Computed values

| Formula | Space group | Case | Functional | Theoretical band gap [eV] | experimental value |
|---|---|---|---|---|---|
| Tl₃AsSe₃ | P2₁3, no. 198 | - | HSE06 hybrid DFT | 1.55 | Tl3AsSe3 (R3m): band gap = 1.3 eV |
| Al₆Ga₂La | P4/mmm, no. 123 | - | r2SCAN meta-GGA | 0.00 | - |
| CdOsNa₂H₆ | P3̄m1, no. 164 | - | HSE06 hybrid DFT | 3.17 | - |
| In8Ga3AlAs12 | I-4 | - | HSE06 hybrid DFT | 0.72 | - |
| Fr2KCeF6 | Fm-3m | - | HSE06 hybrid DFT | 3.40 | - |
| ZrMnCu₂S₄ | I4̄2m, no. 121 | - | HSE06 hybrid DFT | 2.35 | - |
| B2 ScRu | Pm-3m | - | DFT-LDA | 0.00 | - |
| AgPd₂Cr | P4/mmm, no. 123 | at 16 GPa | PBEsol+SOC | 0.00 | - |
| CrPdO₂ delafossite | - | - | HSE06 hybrid DFT | 0.00 | band gap = 0 eV (a metal, no gap) |
| Zn4B6O13 | I-43m | - | DD-r2SCANH with spin-orbit coupling | 7.22 | band gap = 5.82 eV (powder, absorption spectroscopy) |
| CaY3Pt4Zn2 | C2 | - | r2SCAN+SOC | 0.00 | - |
| BaAu3Ni2 | P6/mmm | - | HSE06 hybrid DFT | 0.00 | - |
| Ag3Sn2Si3P6 | I-43m | - | HSE06 hybrid DFT | 0.51 | - |
| UCs₂Br₆ | Fm3̄m, no. 225 | - | HSE06 hybrid DFT | 3.01 | - |
| Zn₂Sr₃P₄ | C2/m, no. 12 | - | GAM | 0.00 | - |
| NbTi₂GaScSbO₁₂ | Cm, no. 8 | - | HSE06 hybrid DFT | 3.95 | - |